* face-centered cubic Pd: PET-OMAD-S (machine-learned potential) mean linear thermal expansion coefficient at 300 K 13.02 10⁻⁶/K, mean Grüneisen parameter at 300 K 2.955, heat capacity at constant pressure at 300 K 24.65 J/(mol K), entropy at 298.15 K 35.52 J/(mol K) [observed: linear thermal expansion coefficient 11.1 10⁻⁶/K (fcc, 273 to 373 K), Grüneisen parameter 2.23 (fcc, 298 K, from expansion, compressibility and heat capacity), heat capacity 25.9 J/(mol K) (273 to 373 K, 99.5% purity), standard entropy 9.05 cal/(mol K) (298 K)]
* zinc-blende GaAs [F-43m]: PBEsol mean linear thermal expansion coefficient at 300 K 6.065 10⁻⁶/K, mean Grüneisen parameter at 300 K 0.744, heat capacity at constant pressure at 300 K 46.68 J/(mol K), entropy at 298.15 K 66.20 J/(mol K) [observed: linear thermal expansion coefficient 5.7 10⁻⁶/K (rounded guide value), Grüneisen parameter 0.75 (high-temperature value, thermal expansion), heat capacity 50.6 J/(mol K) (zincblende, 300 K), standard entropy 64.2 J/(mol K) (298.15 K, evaluated compilation)]
* Al₃SrBa₂Ge₃H₃ [R3]: PET-OMAD-S (machine-learned potential) mean linear thermal expansion coefficient at 300 K 17.20 10⁻⁶/K, mean Grüneisen parameter at 300 K 1.478, heat capacity at constant pressure at 300 K 233.2 J/(mol K), entropy at 298.15 K 328.9 J/(mol K)
* Ba2Mg4SbAs3 [Cm]: PET-OMAD-S (machine-learned potential) mean linear thermal expansion coefficient at 300 K 14.60 10⁻⁶/K, mean Grüneisen parameter at 300 K 1.323, heat capacity at constant pressure at 300 K 240.8 J/(mol K), entropy at 298.15 K 363.7 J/(mol K)
* rock-salt RbCl [Fm-3m], pressure: 2 GPa: PET-OMAD-S (machine-learned potential) mean linear thermal expansion coefficient at 300 K 23.16 10⁻⁶/K, mean Grüneisen parameter at 300 K 1.433, heat capacity at constant pressure at 300 K 50.12 J/(mol K), entropy at 298.15 K 88.78 J/(mol K) [observed: RbCl (Fm-3m) at ambient pressure: heat capacity 52.38 J/(mol K) (298 K), standard entropy 95.9 J/(mol K) (298 K); RbCl (NaCl type, Fm-3m) at ambient pressure: linear thermal expansion coefficient 36 10⁻⁶/K; RbCl (rock salt, Fm-3m) at ambient pressure: Grüneisen parameter 1.549 (300 K)]
* NaCl-type SnAs: PBE mean linear thermal expansion coefficient at 300 K 19.16 10⁻⁶/K, mean Grüneisen parameter at 300 K 2.234, heat capacity at constant pressure at 300 K 51.24 J/(mol K), entropy at 298.15 K 88.42 J/(mol K)
* B1 HfC: PBE mean linear thermal expansion coefficient at 300 K 5.715 10⁻⁶/K, mean Grüneisen parameter at 300 K 1.634, heat capacity at constant pressure at 300 K 38.50 J/(mol K), entropy at 298.15 K 40.46 J/(mol K) [observed: linear thermal expansion coefficient 6.6 10⁻⁶/K (B1 (NaCl), MC_x), heat capacity 34.43 J/(mol K) (298 K), standard entropy 40.1 J/(mol K) (298 K)]
* rock-salt KBr [Fm-3m], at 1.5 GPa: PBEsol mean linear thermal expansion coefficient at 300 K 26.43 10⁻⁶/K, mean Grüneisen parameter at 300 K 1.442, heat capacity at constant pressure at 300 K 50.44 J/(mol K), entropy at 298.15 K 90.46 J/(mol K) [observed: KBr (Fm-3m) at ambient pressure: Grüneisen parameter 1.49 (283 K), heat capacity 12.82 cal/(mol K) (298 K); KBr (cubic, Fm-3m) at ambient pressure: linear thermal expansion coefficient 43 10⁻⁶/K (single crystal), standard entropy 95.9 J/(mol K) (298 K)]
* fcc Ir [Fm-3m]: PET-OMAD-S (machine-learned potential) mean linear thermal expansion coefficient at 300 K 6.951 10⁻⁶/K, mean Grüneisen parameter at 300 K 2.847, heat capacity at constant pressure at 300 K 24.30 J/(mol K), entropy at 298.15 K 34.30 J/(mol K) [observed: linear thermal expansion coefficient 6.5 10⁻⁶/K (273 to 373 K), Grüneisen parameter 2.39, heat capacity 25 J/(mol K) (293 K), standard entropy 36.4 J/(mol K) (fcc, 298 K)]
* B1 MgS: PET-OMAD-S (machine-learned potential) mean linear thermal expansion coefficient at 300 K 19.52 10⁻⁶/K, mean Grüneisen parameter at 300 K 1.952, heat capacity at constant pressure at 300 K 46.66 J/(mol K), entropy at 298.15 K 50.82 J/(mol K) [observed: linear thermal expansion coefficient 14.6 10⁻⁶/K (cubic), heat capacity 45.6 J/(mol K) (298.15 K, evaluated compilation), standard entropy 50.33 J/(mol K) (298.15 K)]
* zinc-blende InP [F-43m]: PBEsol mean linear thermal expansion coefficient at 300 K 4.499 10⁻⁶/K, mean Grüneisen parameter at 300 K 0.610, heat capacity at constant pressure at 300 K 45.32 J/(mol K), entropy at 298.15 K 64.52 J/(mol K) [observed: linear thermal expansion coefficient 4.75 10⁻⁶/K (288 to 923 K), Grüneisen parameter 0.6 (high-temperature value, thermal expansion), heat capacity 45.44 J/(mol K) (cubic), standard entropy 59.8 J/(mol K) (298 K)]
* ordered LaSb₀.₂₅P₀.₇₅ [Pm-3m]: PBEsol mean linear thermal expansion coefficient at 300 K 10.23 10⁻⁶/K, mean Grüneisen parameter at 300 K 1.573, heat capacity at constant pressure at 300 K 48.32 J/(mol K), entropy at 298.15 K 72.62 J/(mol K)
* rock-salt ZrN [Fm-3m]: PBEsol mean linear thermal expansion coefficient at 300 K 6.108 10⁻⁶/K, mean Grüneisen parameter at 300 K 1.778, heat capacity at constant pressure at 300 K 39.92 J/(mol K), entropy at 298.15 K 37.44 J/(mol K) [observed: linear thermal expansion coefficient 7 10⁻⁶/K (ceramic), heat capacity 9.65 cal/(mol K) (298.15 K, low-temperature calorimetry), standard entropy 38.9 J/(mol K) (cubic, 298 K)]
* rock-salt SnSe [Fm-3m]: PET-OMAD-S (machine-learned potential) mean linear thermal expansion coefficient at 300 K 20.57 10⁻⁶/K, mean Grüneisen parameter at 300 K 2.169, heat capacity at constant pressure at 300 K 51.02 J/(mol K), entropy at 298.15 K 95.92 J/(mol K) [observed: SnSe (Pnma): standard entropy 89.5 J/(mol K) (298.15 K); SnSe (α, Pnma): heat capacity 51.9 J/(mol K) (298.15 K, assessed from calorimetry)]
* β-HgS [F-43m]: PBEsol mean linear thermal expansion coefficient at 300 K 2.555 10⁻⁶/K, mean Grüneisen parameter at 300 K 0.302, heat capacity at constant pressure at 300 K 47.00 J/(mol K), entropy at 298.15 K 87.68 J/(mol K) [observed: linear thermal expansion coefficient 7.7 10⁻⁶/K (zincblende, 300 K), heat capacity 48.8 J/(mol K) (sphalerite, 300 K), standard entropy 84.1 J/(mol K) (black, 298 K)]
* fluorite-type CoSi₂: PET-OMAD-S (machine-learned potential) mean linear thermal expansion coefficient at 300 K 6.446 10⁻⁶/K, mean Grüneisen parameter at 300 K 1.345, heat capacity at constant pressure at 300 K 63.69 J/(mol K), entropy at 298.15 K 59.37 J/(mol K) [observed: linear thermal expansion coefficient 10.14 10⁻⁶/K, heat capacity 65.47 J/(mol K) (298.15 K), standard entropy 15.3 cal/(mol K) (CaF2 type, 298 K)]
* AlBaSiH [P3m1]: PET-OMAD-S (machine-learned potential) mean linear thermal expansion coefficient at 300 K 13.21 10⁻⁶/K, mean Grüneisen parameter at 300 K 1.214, heat capacity at constant pressure at 300 K 75.08 J/(mol K), entropy at 298.15 K 98.24 J/(mol K)
* Cd₂SrP₂ [C2/m]: PBEsol mean linear thermal expansion coefficient at 300 K 13.37 10⁻⁶/K, mean Grüneisen parameter at 300 K 1.437, heat capacity at constant pressure at 300 K 119.60 J/(mol K), entropy at 298.15 K 181.35 J/(mol K)
* ordered ScSb₀.₅P₀.₅ [P4/mmm]: PBEsol mean linear thermal expansion coefficient at 300 K 12.84 10⁻⁶/K, mean Grüneisen parameter at 300 K 1.804, heat capacity at constant pressure at 300 K 47.48 J/(mol K), entropy at 298.15 K 61.08 J/(mol K)
* fcc Pt: PBEsol mean linear thermal expansion coefficient at 300 K 8.245 10⁻⁶/K, mean Grüneisen parameter at 300 K 2.570, heat capacity at constant pressure at 300 K 25.78 J/(mol K), entropy at 298.15 K 40.69 J/(mol K) [observed: linear thermal expansion coefficient 8.8 10⁻⁶/K (fcc, 298 K), Grüneisen parameter 2.54 (fcc), heat capacity 25.3 J/(mol K) (fcc, 273 K), standard entropy 41.63 J/(mol K) (298.15 K)]
* KF [Fm-3m]: PET-OMAD-S (machine-learned potential) mean linear thermal expansion coefficient at 300 K 38.18 10⁻⁶/K, mean Grüneisen parameter at 300 K 1.713, heat capacity at constant pressure at 300 K 50.18 J/(mol K), entropy at 298.15 K 68.18 J/(mol K) [observed: linear thermal expansion coefficient 31.7 10⁻⁶/K (NaCl structure, 300 K, dilatometer), Grüneisen parameter 1.45 (298 K, thermal expansion), heat capacity 49.04 J/(mol K) (298 K), standard entropy 66.55 J/(mol K) (298 K)]
* ordered Rb₀.₇₅K₀.₂₅Br [Pm-3m]: PBEsol mean linear thermal expansion coefficient at 300 K 39.97 10⁻⁶/K, mean Grüneisen parameter at 300 K 1.638, heat capacity at constant pressure at 300 K 52.24 J/(mol K), entropy at 298.15 K 105.84 J/(mol K)
* Na [P6₃/mmc]: PET-OMAD-S (machine-learned potential) mean linear thermal expansion coefficient at 300 K 50.19 10⁻⁶/K, thermal expansion coefficient across the c axis at 300 K 50.42 10⁻⁶/K, thermal expansion coefficient along the c axis at 300 K 49.74 10⁻⁶/K, mean Grüneisen parameter at 300 K 1.083, heat capacity at constant pressure at 300 K 25.73 J/(mol K), entropy at 298.15 K 47.47 J/(mol K) [observed: Na (Im-3m): linear thermal expansion coefficient 72 10⁻⁶/K (295 K), Grüneisen parameter 1.24 (295 K, from the measured piston-displacement P-V-T equation of state), standard entropy 51.21 J/(mol K) (298 K); Na (bcc, Im-3m): linear thermal expansion coefficient 71 10⁻⁶/K (293 to 373 K), linear thermal expansion coefficient 70 10⁻⁶/K (298 K), heat capacity 28.1 J/(mol K) (298 K)]
* ScZrN₂ [P4/mmm]: PBEsol mean linear thermal expansion coefficient at 300 K 6.320 10⁻⁶/K, mean Grüneisen parameter at 300 K 1.675, heat capacity at constant pressure at 300 K 77.44 J/(mol K), entropy at 298.15 K 64.24 J/(mol K)
* L12 Pd₃Ag: PBEsol mean linear thermal expansion coefficient at 300 K 11.27 10⁻⁶/K, mean Grüneisen parameter at 300 K 2.241, heat capacity at constant pressure at 300 K 100.40 J/(mol K), entropy at 298.15 K 144.24 J/(mol K)
* B2 HfRu [Pm-3m]: PBEsol mean linear thermal expansion coefficient at 300 K 6.205 10⁻⁶/K, mean Grüneisen parameter at 300 K 1.669, heat capacity at constant pressure at 300 K 48.24 J/(mol K), entropy at 298.15 K 67.72 J/(mol K)
* CoRuAl2 [P4/mmm]: PBEsol mean linear thermal expansion coefficient at 300 K 8.290 10⁻⁶/K, mean Grüneisen parameter at 300 K 1.714, heat capacity at constant pressure at 300 K 89.92 J/(mol K), entropy at 298.15 K 93.28 J/(mol K)
* PdIr [P4/mmm]: PBEsol mean linear thermal expansion coefficient at 300 K 8.220 10⁻⁶/K, mean Grüneisen parameter at 300 K 2.519, heat capacity at constant pressure at 300 K 50.28 J/(mol K), entropy at 298.15 K 71.38 J/(mol K)
* rock-salt ScS: PBEsol mean linear thermal expansion coefficient at 300 K 12.43 10⁻⁶/K, mean Grüneisen parameter at 300 K 1.873, heat capacity at constant pressure at 300 K 46.36 J/(mol K), entropy at 298.15 K 52.86 J/(mol K)
* Ti₃LuN₄ [Pm-3m]: PET-OMAD-S (machine-learned potential) mean linear thermal expansion coefficient at 300 K 5.639 10⁻⁶/K, mean Grüneisen parameter at 300 K 1.288, heat capacity at constant pressure at 300 K 154.72 J/(mol K), entropy at 298.15 K 140.88 J/(mol K)
* c-Si, pressure: 2 GPa: PET-OMAD-S (machine-learned potential) mean linear thermal expansion coefficient at 300 K 1.419 10⁻⁶/K, mean Grüneisen parameter at 300 K 0.244, heat capacity at constant pressure at 300 K 19.91 J/(mol K), entropy at 298.15 K 20.10 J/(mol K) [observed: Si (Fd-3m) at ambient pressure: Grüneisen parameter 0.44 (298 K, heat capacity taken from Debye model, expansion and bulk modulus), heat capacity 20 J/(mol K) (300 K); Si (diamond cubic, Fd-3m) at ambient pressure: linear thermal expansion coefficient 2.6 10⁻⁶/K (300 K); Si (diamond, Fd-3m) at ambient pressure: standard entropy 19 J/(mol K) (298 K)]
* bcc Mo: PET-OMAD-S (machine-learned potential) mean linear thermal expansion coefficient at 300 K 5.466 10⁻⁶/K, mean Grüneisen parameter at 300 K 1.684, heat capacity at constant pressure at 300 K 23.44 J/(mol K), entropy at 298.15 K 29.02 J/(mol K) [observed: linear thermal expansion coefficient 5 10⁻⁶/K (bcc, 273 to 373 K), Grüneisen parameter 1.57 (293 K, from expansion), heat capacity 23.7 J/(mol K) (298 K), standard entropy 6.83 cal/(mol K) (298 K, low-temperature calorimetry)]